First-principles data

CaV₂O₆ (calcium metavanadate) (C2/m, No. 12) by r2SCAN → gap slope with pressure -9.9 meV/GPa, theoretical gap slope with log volume 0.19 eV, theoretical least direct gap slope with log volume 0.84 eV, hydrostatic bulk modulus 19.4 GPa; vs observed: bulk modulus 49.1 GPa (powder, high-pressure synchrotron X-ray diffraction)